First-principles data

[DFT (r2SCAN)] KCdAs (potassium cadmium arsenide) (P4/nmm): minimum optical phonon frequency ω_min at the Γ point (imaginary modes negative) = 68.54 cm⁻¹, Tr(κL)/3 at room temperature = 1.828 W/mK, κL (⊥ c, 300 K) = 2.217 W/mK, κph ∥ c at room temperature = 1.051 W/mK, direction-averaged lattice contribution to the thermal conductivity at room temperature with every element isotopically pure = 1.839 W/mK
[DFT (r2SCAN)] LuGa2 (Imma): unscreened intraband plasma energy = 4.64 eV, minimum unscreened plasma energy over polarizations = 4.28 eV, lowest plasmon energy = 14.87 eV, total solar absorptance of an opaque surface = 41 %, daylight transmission at 10 nm thickness = 19 %, spectral width of the hyperbolic regime = 0.00 eV
[DFT (r2SCAN)] Mg2Ru12P7 (P-6): mean Mg Bader volume = 6.0 Å^3, mean Ru Bader volume = 15.6 Å^3, mean P Bader volume = 13.1 Å^3
[DFT (r2SCAN)] Au-Be compound Au4Be3 (I4/mmm): imaginary part of the dielectric constant due to interband transitions at 0.5 eV = 46, imaginary part of the dielectric constant due to interband transitions at 0.75 eV = 36, imaginary part of the dielectric constant due to interband transitions at 1 eV = 24, imaginary part of the dielectric constant due to interband transitions at 1.25 eV = 20, imaginary part of the dielectric constant due to interband transitions at 1.5 eV = 20, imaginary part of the dielectric constant due to interband transitions at 2 eV = 20
[DFT (r2SCAN)] Ho-Al compound HoAl3 (R-3m): mean Ho Bader volume = 17.0 Å^3, mean Al Bader volume = 19.6 Å^3
[r²SCAN+rVV10] Eu(NH3)2Br2 (C2/m): hull distance = 0.0 meV/atom, atomisation energy per atom = 3.56 eV/atom, ρ_calc = 3.16 g/cm3
[hybrid DFT (HSE06)] NaLiCdO2 (sodium lithium cadmium oxide) (P3m1): calculated band gap Eg = 2.44 eV
[DFT (r2SCAN)] Pd/In2AsP(001) interface: interfacial energy σ = -1.49 J/m2
[PBE0] beta-Si3N4, boron substituting for silicon neighboring an oxygen interstitial (remark: the host may rearrange around B_Si–O_i(-3); B_Si–O_i can rearrange into a lower defect): (1−/3−) charge transition level above the VBM = 3.44 eV
[hybrid DFT (HSE06)] brannerite-type ZnV2O6 (C2/m): calculated band gap Eg = 3.63 eV [lab value: band gap 2.09 eV (powder, diffuse reflectance)]
[r²SCAN+rVV10] CrSe2 (chromium selenide) (R3m): linear pressure coefficient of Eg = -106 meV/GPa, calculated V(dE_g/dV) = 3.27 eV, calculated slope of the minimum direct gap vs. ln(V/V0) = -0.25 eV, logarithmic volume derivative of the magnetic moment = 0.60, bulk modulus = 30.9 GPa
[DFT (r2SCAN)] Sc-Ni-Ga compound Sc2NiGa (P4/mmm): formation energy from the elements = -0.59 eV/atom
[DFT (r2SCAN)] La3O4At (P4/mmm): E(VB) − E(VB−1) = 0.02 eV
[DFT (r2SCAN)] MgCd2O3 (magnesium cadmium oxide) (P-3m1): me* in the ab plane = 0.22 m_e, electron effective mass along [001] = 0.21 m_e
[DFT (r2SCAN)] LiPrHf2N4 (lithium praseodymium hafnium nitride) (Cmcm): electron effective mass m* = 0.39 m_e
[DFT (r2SCAN)] La-Ir-Zn compound LaIr2Zn2 (I4/mmm): density of states within about 0.2 eV of the Fermi energy = 0.405 states/eV per atom, direction-averaged Drude plasma frequency = 4.081 eV, basal-plane Drude plasma energy ħω_p = 3.973 eV, Drude plasma frequency for light polarized along c = 4.289 eV, orientation-averaged ρλ product = 16.57 10⁻¹⁶ Ω m², ρλ figure of merit for basal-plane transport = 17.54 10⁻¹⁶ Ω m²